Q: What volume of the conventional unit cell has been measured for NaH2CSCl3O4 (P21/c, Z = 4, 291 K, diffraction)?
A: 767.6 Å³.

Task: give the experimental result for MgB2 (hexagonal AlB2-type (C32), P6/mmm, Z = 1, powder XRD).
Answer: volume of the conventional unit cell 29.05 Å³

Task: give the experimental result for Ni3Sn (DO19 (r), P63/mmc, 8 atoms per cell).
Answer: volume of the conventional unit cell 102.7 Å³

Q: What volume of the conventional unit cell has been measured for KZnF3 (perovskite, Pm-3m, Z = 1, cubic perovskite cell)?
A: 66.92 Å³.

Task: give the experimental result for Mn2PClO4 (Pna21, 32 atoms per cell, diffraction).
Answer: volume of the conventional unit cell 451.3 Å³

Q: What volume of the conventional unit cell has been measured for FeF3 (D0_12, R-3c, hexagonal axes, 24 atoms per cell)?
A: 315 Å³.

Task: give the experimental result for K3Pt2O4 (Cmcm, Z = 4, diffraction).
Answer: volume of the conventional unit cell 655.5 Å³

Q: What volume of the conventional unit cell has been measured for MoTe2 (orthorhombic Td, Pmn21, Z = 4, single crystal, 115 K, Pmn2_1 setting, synchrotron single-crystal X-ray diffraction)?
A: 304 Å³.

Q: What volume of the conventional unit cell has been measured for K2PAu (Cmcm, Z = 4, diffraction)?
A: 446.4 Å³.

Task: give the experimental result for V3S4 (P63/m, 14 atoms per cell, 100 K, diffraction).
Answer: volume of the conventional unit cell 236.4 Å³

Task: give the experimental result for MgTePb2O6 (Fm-3m, 40 atoms per cell, diffraction).
Answer: volume of the conventional unit cell 511.5 Å³

Q: What volume of the conventional unit cell has been measured for C4H3ClO (P-1, Z = 4, 150 K, diffraction)?
A: 414.5 Å³.

Task: give the experimental result for NbC (Fm-3m, 8 atoms per cell, diffraction).
Answer: volume of the conventional unit cell 85.18 Å³

Task: give the experimental result for CsBi4Te6 (C2/m, Z = 8, 293 K, diffraction).
Answer: volume of the conventional unit cell 3211 Å³

Q: What volume of the conventional unit cell has been measured for TbNi4B (P6/mmm, Z = 2, 300 K, powder XRD)?
A: 149.9 Å³.

Q: What volume of the conventional unit cell has been measured for TlCrP2O7 (P21/c, 44 atoms per cell, diffraction)?
A: 583.1 Å³.

Q: What volume of the conventional unit cell has been measured for La2Te3MoO12 (Pnma, 72 atoms per cell, 293 K, diffraction)?
A: 1165 Å³.

Task: give the experimental result for ScAl3C3 (P63/mmc, 14 atoms per cell, diffraction).
Answer: volume of the conventional unit cell 163.5 Å³

Q: What volume of the conventional unit cell has been measured for Mg3Nd (probably Fe3Al type (D0_3), Fm-3m, 16 atoms per cell, originally reported as B32 structure)?
A: 406.9 Å³.

Task: give the experimental result for KC6O3NH6SBrCl (P21/c, 80 atoms per cell, 293 K, diffraction).
Answer: volume of the conventional unit cell 1059 Å³

Q: What volume of the conventional unit cell has been measured for FeTiO3 (R-3, hexagonal axes, Z = 6, powder X-ray diffraction)?
A: 315.7 Å³.

Task: give the experimental result for RbGeBr3 (Pna21, Z = 4, diffraction).
Answer: volume of the conventional unit cell 696 Å³

Q: What volume of the conventional unit cell has been measured for LiB5H5 (P6422, Z = 6, 7 K, diffraction)?
A: 630.2 Å³.

Task: give the experimental result for Eu3Ti2O7 (Sr3Ti2O7 type, I4/mmm, Z = 2).
Answer: volume of the conventional unit cell 308.3 Å³